Calculated properties

## Ag2TiF6 (space group P4_2/mnm, tetragonal)
DFT (r2SCAN) results
distance to the convex hull: 11 meV per atom
cohesive energy per atom: 4.34 eV per atom
mass density: 4.51 g/cc

## CaAg3In3 (space group Pmmn, orthorhombic)
DFT (r2SCAN) results
heat of formation: -0.24 eV per atom

## ordered Ba0.75Sr0.25 (space group P4/mmm, tetragonal)
DFT (r2SCAN) results
plasma frequency: 1.87 eV
square root of the mean-square Fermi velocity: 3.60 ×10⁵ m/s
ρλ: 53.9 ×10⁻¹⁶ Ω m²
minimum plasma energy ħω_p: 1.72 eV
highest plasma frequency ωp in any direction: 2.15 eV
ρλ along the most favorable axis: 42.2 ×10⁻¹⁶ Ω m²

## Ni5Cu2Al (space group Pbam)
DFT (r2SCAN) results
electric field gradient Vzz at Cu: -1.31 ×10²¹ V/m²
electric field gradient asymmetry η at the copper nucleus: 0.10
Cu quadrupolar coupling magnitude: 6.99 MHz
highest NQR transition frequency for Cu: 3.50 MHz
electric field gradient Vzz at Al: -0.79 ×10²¹ V/m²
electric field gradient asymmetry η at the aluminum nucleus: 0.43

## BaAu6Al2Sn2 (space group P-1, triclinic)
DFT (r2SCAN) results
electric field gradient Vzz at Ba: 9.32 ×10²¹ V/m²
electric field gradient asymmetry η at the barium nucleus: 0.58
Ba quadrupolar coupling magnitude: 53.2 MHz
highest NQR transition frequency for Ba: 28.0 MHz
electric field gradient Vzz at Al: 3.53 ×10²¹ V/m²
electric field gradient asymmetry η at the aluminum nucleus: 0.60

## Zr3InCN (space group P-3m1, trigonal)
DFT (r2SCAN) results
B0: 155 GPa

## Sc3O3(PO4) (space group R3m, rhombohedral), positive charge carriers (holes)
r2SCAN with spin–orbit coupling results
thermoelectric power (TEP) at 600 K with doping of 1e+18 per cubic centimetre: 818 μV K⁻¹
thermoelectric power (TEP) at 600 K with doping of 1e+19 per cubic centimetre: 619 μV K⁻¹
thermoelectric power (TEP) at 600 K with doping of 1e+20 per cubic centimetre: 421 μV K⁻¹
thermoelectric power (TEP) at 600 K with doping of 1e+21 per cubic centimetre: 226 μV K⁻¹

## Nb (110) deposited on K2NiF4-type Sr2TiO4 (001)
r2SCAN+rVV10 results
remark: this method failed a lab check: a work of adhesion's change between two substrates
ideal work of separation (W_sep): 1.37 J m⁻²
adhesion work (no more than twice the surface energy of the metal): 1.37 J m⁻²
wetting angle θ: 117 deg

## Ca5MgGa2 (space group Fmmm), neutral Mg vacancy, 32-atom cell
HSE12 results
DOS near EF (about ±0.4 eV): 0.617 states/eV per atom

## C18H10Cl2 (space group P-1)
r2SCAN+rVV10 results
distance to the convex hull: 172 meV per atom
cohesive energy per atom: 5.49 eV per atom
mass density: 1.62 g/cc

## K5CuSb2 (space group R-3m, rhombohedral)
GW (G0W0@r2SCAN) results
calculated minimum direct energy gap: 2.00 eV
Z_VBM: 0.73
renormalisation factor Z at the conduction-band minimum: 0.78
calculated band gap including spin-orbit coupling: 1.71 eV
calculated Eg^dir (with SOC): 1.87 eV

## Ra5GeBr5 (space group C2/m, monoclinic)
r2SCAN+rVV10 results
⟨V_Bader⟩(Ra): 36.4 Å3
⟨V_Bader⟩(Ge): 55.2 Å3
⟨V_Bader⟩(Br): 46.1 Å3

## Ba3Fe2O6 (space group I4/mmm, tetragonal)
r2SCAN+U results
atomic volume: 15.6 Å³ per atom

## γ-GeSe
hybrid DFT (HSE06) results
calculated minimum direct energy gap: 0.41 eV
calculated band gap including spin-orbit coupling: 0.20 eV
calculated Eg^dir (with SOC): 0.39 eV
expt.: GeSe (P63mc): optical gap = 0.5 eV (nanostructure, doped, 295 K, synchrotron FTIR absorbance); GeSe (orthorhombic layered, Pnma): smallest direct gap = 1.21 eV (300 K, photoreflectance)

## TaCoSi (space group Pnma, orthorhombic)
DFT (PBEsol) results
atomic volume: 12.9 Å³ per atom

## NpCl3 (space group P6_3/m, hexagonal)
N12 results
atomic volume: 25.1 Å³ per atom
expt.: volume = 25.36 Å³/atom (diffraction)